Calculated properties

compound & space group & system & functional & result & observed \\
\hline
orthorhombic AgCuIn$_2$Sn$_2$S$_8$ & Imm2, orthorhombic & - & HSE06 hybrid DFT & calculated band-gap energy 1.4 eV & - \\
CsGa3 & I-4m2 & at 600 K & r2SCAN meta-GGA & phonon frequency below which 50% of the heat is carried for a grain size of 100 nm 39 1/cm; phonon frequency below which 90% of the heat is carried for a grain size of 100 nm 88 1/cm & - \\
ZrFe4Zn & F-43m & - & r2SCAN meta-GGA & crystal density 7.64 g/cm³ & - \\
hexagonal KLuO$_2$ & P6$_3$/mmc, hexagonal & [1$\bar{1}$00], [11$\bar{2}$0] shear strain component = +6.75% & HSE06 hybrid DFT & lowest zone-center optical phonon frequency (negative if imaginary) 38.81 1/cm & - \\
Na3PaU2Te6 & C2/m & - & r2SCAN+rVV10 & magnetic moment per atom 0.0 μB per atom & - \\
scheelite LiYF$_4$ & - & - & r2SCAN+D4 & bulk modulus K 89 GPa & bulk modulus = 81 GPa (Voigt average of ultrasonic elastic constants) \\
Y3ScO6 & Cmc21 & Er on Y's site, site 8b at 0.2 0.39 0.05, in the growth that favours it most & r2SCAN with HSE06 band edges & E$_{form}$ at the VBM (q = 0) 0.11 eV & - \\
cubic zinc telluride (110)/orthorhombic bismuth indate (010) interface & - & - & r2SCAN+rVV10 with HSE06 band edges & VBO (film relative to the substrate) 1.64 eV & - \\
monoclinic Ca$_4$Si$_2$O$_7$F$_2$ & P2$_1$/c, monoclinic & hole self-trapping & r2SCAN meta-GGA & self-trapping energy E$_{ST}$ 1.17 eV; energy level above the valence band maximum 2.74 eV; energy cost of the lattice distortion 1.57 eV & - \\
Sc4IrAg3 & R-3m & - & r2SCAN meta-GGA & L* (CIELAB colour) 70; a* value 6; b* (CIELAB color) 9; C* (CIELAB color) 10 & - \\
tetragonal La$_9$Al$_3$N$_2$ & P4/mmm, tetragonal & - & r2SCAN meta-GGA & crystal density 5.78 g/cm³; formation energy with respect to competing phases 22 meV per atom; E$_{coh}$ 4.66 eV atom⁻¹; density of states at the Fermi level 0.70 per eV per atom & - \\
monoclinic Sc$_2$MnNbO$_7$ & Cm, monoclinic & - & PET-OMat-S (machine-learned potential) & bulk modulus K 107 GPa & - \\
La3TiSb5 & P63/mcm & -2% uniaxial strain along [11-20] & DFT (PBEsol) & cell volume per atom 26 A^3/atom & - \\
tetragonal BeAl$_2$SiN$_4$ & I$\bar{4}$2m, tetragonal & vacancy on the N sublattice (VN) & DD-RSH-CAM & acceptor level (0/−1) above E$_v$ 5.30 eV; acceptor level (0/−1) below E$_c$ 0.36 eV & - \\
tetragonal TiVSi & P4/nmm, tetragonal & uniaxial strain ε = -1% along [100] & MACE-MPA-0 (machine-learned potential) & lowest zone-center optical phonon frequency (negative if imaginary) 152.8 1/cm & - \\
trigonal Ni$_2$Ga$_2$Sn & P$\bar{3}$m1, trigonal & -3% isotropic strain within the (0001) plane & DFT (PBEsol) & DOS near E$_F$ (about ±0.2 eV) 0.257 states/eV per atom; energy relative to the unstrained structure 18.77 meV per atom; average in-plane normal stress (+ tensile, − compressive) -6.577 GPa & - \\